Laboratory data

Researchers measured NaNp2F9 (Pnma, Z = 4, diffraction) and found that its volume of the conventional unit cell is 675.7 Å³.
Researchers measured Si (4H, P63/mmc, 8 atoms per cell, single crystal, X-ray diffraction) and found that its volume of the conventional unit cell is 160.8 Å³.
Researchers measured NbO2 (I41/a, Z = 32, powder neutron diffraction) and found that its volume of the conventional unit cell is 1124 Å³.
Researchers measured IrO2 (P42/mnm, 6 atoms per cell, powder X-ray diffraction) and found that its volume of the conventional unit cell is 63.54 Å³.
Researchers measured TaMn2 (P63/mmc, 12 atoms per cell, diffraction) and found that its volume of the conventional unit cell is 159.1 Å³.
When ReO2 (Pbcn, 12 atoms per cell, diffraction) is measured, the volume of the conventional unit cell is 124.9 Å³.
When CsC3O3N7 (Pca21, 56 atoms per cell, 153 K, diffraction) is measured, the volume of the conventional unit cell is 805.8 Å³.
Researchers measured ZnH6C4O4 (P21/c, Z = 4, 293 K, diffraction) and found that its volume of the conventional unit cell is 662.1 Å³.
Researchers measured IrMo (Pmma, 4 atoms per cell, polycrystal, X-ray powder diffraction) and found that its volume of the conventional unit cell is 58.55 Å³.
Researchers measured CuH6C4S2N6 (P21/c, 76 atoms per cell, 150 K, diffraction) and found that its volume of the conventional unit cell is 852.8 Å³.